Fe6Ga2N (P4/mmm)
functional: r²SCAN
atomic volume: 12 Å³ per atom

Ag<sub>2</sub>CaLi<sub>2</sub>P<sub>2</sub> (R-3m), -2.4% isotropic strain within the (10-10) plane
functional: GGA-PBEsol
atomic volume: 16 Å³ per atom

O<sub>5</sub>SiTe (P2<sub>1</sub>/c)
functional: r2SCAN+rVV10
atomic volume: 10 Å³ per atom

CsIrO<sub>6</sub>Te (Imma)
functional: r²SCAN
atomic volume: 15 Å³ per atom

Nb4VCrC2N4 (Cm), +3% biaxial strain in the (100) plane
functional: r2SCAN+SOC
atomic volume: 11 Å³ per atom

Ge<sub>3</sub>S<sub>2</sub>Sn<sub>2</sub>Te<sub>3</sub> (R3m)
functional: r²SCAN
atomic volume: 27 Å³ per atom

AgAuSe (P2<sub>1</sub>)
functional: r2SCAN+rVV10
atomic volume: 23 Å³ per atom

Rh<sub>9</sub>RuTi<sub>2</sub> (P4/mmm)
functional: r²SCAN
atomic volume: 14 Å³ per atom

ordered Cd<sub>0.25</sub>Zn<sub>0.75</sub>Te (R3m), +4.5% [11-20] uniaxial strain
functional: r²SCAN
atomic volume: 31 Å³ per atom

Pt<sub>7</sub>Zr (Fm-3m), -1.5% [111] uniaxial strain
functional: GFN1-xTB (tight binding)
atomic volume: 18 Å³ per atom

CsLi<sub>2</sub>P (Pmmn)
functional: r2SCAN+rVV10
atomic volume: 25 Å³ per atom

Mn<sub>3</sub>Zr<sub>5</sub> (P4/mmm)
functional: SCAN+rVV10
atomic volume: 18 Å³ per atom

Ge<sub>2</sub>Ru<sub>2</sub>Tm (I4/mmm)
functional: r²SCAN
atomic volume: 17 Å³ per atom

NdNiSi<sub>2</sub> (Cmcm)
functional: r²SCAN
atomic volume: 17 Å³ per atom

CaCuTeF (P4/nmm), -1.5% biaxial strain in the (001) plane
functional: GGA-PBEsol
atomic volume: 18 Å³ per atom

Co<sub>3</sub>Ni (I4/mmm)
functional: r²SCAN
atomic volume: 11 Å³ per atom

CsO<sub>4</sub>Pu (P2<sub>1</sub>/c)
functional: r2SCAN+U
atomic volume: 18 Å³ per atom

W2CoIr (Pmma), 1 + 1 superlattice
functional: r²SCAN
atomic volume: 14 Å³ per atom

Cu<sub>3</sub>FeS<sub>4</sub> (P-43m)
functional: GGA-PBEsol
atomic volume: 18 Å³ per atom

BaFe<sub>4</sub>P<sub>4</sub>Y (P4/mmm), under 3 GPa pressure
functional: GGA-PBEsol
atomic volume: 15 Å³ per atom

NiSe<sub>5</sub>Te (P2<sub>1</sub>)
functional: r2SCAN+rVV10
atomic volume: 25 Å³ per atom

BaRh<sub>2</sub>Sn (Pmmn)
functional: HSE
atomic volume: 24 Å³ per atom

D024 ZrPd3 (P63/mmc)
functional: GGA-PBEsol
atomic volume: 16 Å³ per atom
observed: volume = 15.74 Å³/atom (diffraction)

Ga<sub>4</sub>ScTa<sub>2</sub> (I4/mmm), -1.5% isotropic strain within the (001) plane
functional: GGA-PBEsol
atomic volume: 17 Å³ per atom